First-principles data

| crystal | space group | case | method | remark | result | measured |
|---|---|---|---|---|---|---|
| InGaS₃ | - | two-dimensional crystal, keeping the InGaSe₃ lattice | PBEsol+SOC | doubtful | electron affinity 6.46 eV | - |
| ThSi | #225 | - | DFT-r2SCAN | - | volume 27.7 Å³/atom | ThSi (Pnma): volume = 24.08 Å³/atom (diffraction) |
| Al₃SiO₅N | #1 | - | AFQMC on the volume (with the RPA's size correction and r2SCAN's curve) | - | volume by AFQMC 8.46 Å³ per atom; bulk modulus by AFQMC 250 GPa | - |
| Zr₂Co₄AlSn | #123 | - | DFT-PBE | - | volume 14.8 Å³/atom | - |
| Y3Si2C2 | Cmmm | - | r2SCAN+rVV10, from the optical spectrum | - | plasma energy of the free electrons 3.07 eV | - |
| SrPdSi₃ | #107 | - | PBEsol with the coupling to phonons | - | Sommerfeld coefficient γ 5.52 mJ/(mol K²) | - |
| Li3Ni2Nb3O12 | R3 | - | DFT-r2SCAN | the magnetic order is undecided | largest atomic moment 1.61 μB; magnetisation 0.12 T; lead of parallel spins over the best other order 0.0 meV per magnetic atom | - |
| CaBe₂B₂O₆ | #1 | - | derived from r2SCAN and from AFQMC on cohesion (with the RPA's size correction) | - | cohesive energy by AFQMC per volume 0.747 eV/Å³ | - |
| PbUBr | #129 | - | r2SCAN+rVV10 | - | formation energy -0.64 eV/atom | - |
| Ca₃Fe₂O₅Cl₂ | #139 | - | r2SCAN+U+rVV10 | - | density 3.73 g/cm³; energy above competing phases 13 meV/atom | - |
| TiSi₂C₃ | #119 | (001) in-plane biaxial strain of +2% | DFT-PBEsol | - | volume 11.4 Å³/atom | - |
| Ca3MgNb2O9 | P3c1 | - | DFT-r2SCAN | - | density 4.33 g/cm³; energy above competing phases 25 meV/atom; cohesive energy 6.29 eV/atom | - |
| Mg₂GeS₂Cl₂ | #11 | - | DFT-r2SCAN | - | formation energy -1.45 eV/atom | - |
| Tl2InGaSe4 | I-42m | - | PET-MAD-S 1.6 (machine-learned potential) | - | shear modulus (Hill average) 12.68 GPa; Young's modulus (Hill average) 32.99 GPa; highest zone-centre vibration of the computed cell 249.3 cm⁻¹; energy of mixing from TlInSe2 and TlGaSe2 in the I4/mcm structure 0.649 meV/atom; Poisson's ratio (Hill average) 0.301; longitudinal speed of sound in a polycrystal 2.562 km/s | - |
| hcp Mg | #194 | - | DFT-r2SCAN | - | resistivity from phonons at 300 K (in the basal plane) 4.389 μΩ cm; resistivity from phonons at 300 K (along c) 3.716 μΩ cm; electron-phonon coupling constant λ 0.230; electrons' mean free path at 300 K 26.94 nm | resistivity = 4.5 μΩ cm (hcp, in the basal plane, 293 K), resistivity = 3.77 μΩ cm (hcp, along c, 293 K), electron–phonon coupling constant = 0.35 (recommended thermodynamic lambda) |
| NiVCl₆ | #148 | - | r2SCAN+rVV10 | - | density 3.34 g/cm³; cohesive energy 3.47 eV/atom | - |
| Li₂CrO₄ | #227 | - | r2SCAN+U | - | net magnetic moment 0.00 μB/atom | - |
| CSi₂ | #74 | - | DFT-PBE | - | density of states within about 0.2 eV of the Fermi level 0.293 states/eV per atom | - |
| MgHfO₃ | #160 | - | GW (G₀W₀@PBE) | - | calculated smallest direct gap 4.034 eV | - |
| Sr₃Fe₂O₄F₄ | #44 | - | r2SCAN+U | - | largest atomic moment 3.86 μB; magnetisation 0.00 T; lead of parallel spins over the best other order -253 meV per magnetic atom | - |
| rock-salt TiN | Fm-3m | at 10 GPa | DFT-PBE | - | density of states within about 0.2 eV of the Fermi level 0.408 states/eV per atom; mean Fermi velocity 7.228 10⁵ m/s | - |
| Ti2VH7 | Cmcm | - | DFT-PBEsol | - | volume 6.1 Å³/atom | - |
| CsCoFeO₄ | #82 | - | r2SCAN+U | - | volume 20.0 Å³/atom | - |
| YScCF2 | R-3m | - | r2SCAN+rVV10 | - | net magnetic moment 0.00 μB/atom | - |